DFT results

| Crystal | Symmetry | Case | measured | Functional | Remark | Result |
|---|---|---|---|---|---|---|
| V3S2 | R32, rhombohedral | - | - | PET-OMat-S (machine-learned potential) | - | bulk modulus K 136 GPa |
| HfTe6Cl6 | Pbcm | - | - | r2SCAN, of the electrons alone, at long wavelengths | - | optical birefringence 0.822; RI 2.685 |
| ordered GaP0.5As0.5 | P2_13, cubic | in the unit cell of In2PAs | unstrained GaP0.5As0.5 (alloy, F-43m): band gap = 2.0 eV (300 K) | r²SCAN | - | theoretical band gap 0.00 eV |
| FeAg | P4/mmm, tetragonal | - | - | AM05 | - | net magnetic moment μ 1.43 Bohr magnetons per atom |
| ZrSiGe2 | Cm, monoclinic | - | - | GGA-PBE | - | ρ 5.412 g cm⁻³; average nearest-neighbor distance 2.583 Å; lattice constant a 16.18 Å; lattice parameter b 3.734 Å; length of lattice vector c 10.63 Å; conventional unit cell angle β 130.7 degrees |
| NaTaN2 | Cm | - | - | r²SCAN | - | V/N 11.9 A^3/atom |
| Na2HgSnSe4 | Pmn2_1, orthorhombic | - | - | HSE | - | theoretical min. direct gap 1.65 eV |
| SmBiNb2O8 | C2, monoclinic | - | - | r²SCAN | without LO-TO splitting | highest phonon wavenumber at q = 0 (without LO–TO splitting) 789 cm⁻¹ |